barium manganese oxide (BaMn$_3$O$_6$) (C2/m) by r2SCAN+U -> elastic constant (C46) -2.3 GPa
(110)-oriented intermetallic Sc$_5$Al$_3$ surface (P4/mmm), d$_{slab}$ = 6.6 Å by HSE06 (remark: doubtful: it includes the strain energy of another functional's geometry) -> surface energy 1.31 J/m²
CaCr2O4 (Cmcm) by r2SCAN+U -> field gradient Vzz (Ca) 3.39 ×10²¹ V/m², field gradient's asymmetry (Ca) 0.17, quadrupole coupling size (Ca) 3.34 MHz, highest NQR line (Ca) 0.715 MHz, field gradient Vzz (Cr) -5.38 ×10²¹ V/m², field gradient's asymmetry (Cr) 0.28
Ba$_3$Si$_4$P$_6$ (P2$_1$/m), 600 K by r2SCAN -> lattice thermal conductivity (a) 0.91 W/(m K), lattice thermal conductivity (b) 0.58 W/(m K), lattice thermal conductivity (c) 0.55 W/(m K)
RbNCl (P21/c) by r2SCAN+rVV10 -> energy of formation -1.48 eV per atom
zinc-blende gallium mononitride, +2.25% [111] uniaxial strain by r2SCAN -> calculated smallest direct gap 1.946 eV [lab value: unstrained GaN (zinc blende, F-43m): band gap 3.28 eV (direct)]
NaTi2V3O12 (R-3c) by r2SCAN shifted to the HSE06 gap -> refractive index at 589 nm (across c) 2.21, refractive index at 589 nm (along c) 2.17
Na$_3$VS$_3$O$_{12}$ (P-1) by r2SCAN+U -> effective density of valence states at 300 K 7e+20 per cm³, distance to the next valence band of its spin 0.11 eV, distance to the valence top of the other spin 1.48 eV
intermetallic Nb$_3$VMo$_4$ (Pmmm) by r2SCAN -> absorption of a small sphere in water (400 to 700 nm) 11 μm²/μm³, absorption of a small sphere in water (700 to 1350 nm) 3.8 μm²/μm³
Eu2GeO5 (C2/c) by r2SCAN -> energy above hull 24 meV/atom, cohesive energy 5.51 eV/atom, density 6.35 g/cm³
intermetallic NiAuSn$_2$ (Pmmn) by r2SCAN -> unscreened plasma energy of free electrons 5.89 eV, least unscreened plasma energy over polarisations 5.25 eV, lowest plasmon 13.59 eV, plasmonic quality −ε1/ε2 at 633 nm 0.57, sunlight absorbed by an opaque piece 30 %, daylight through a 10 nm film 22 %
CaTi2O4-type triiron tetraoxide by r2SCAN+U -> volume 9.9 Å³ per atom [lab value: Fe3O4 (Fd-3m): volume 10.53 Å³/atom (8 K, diffraction)]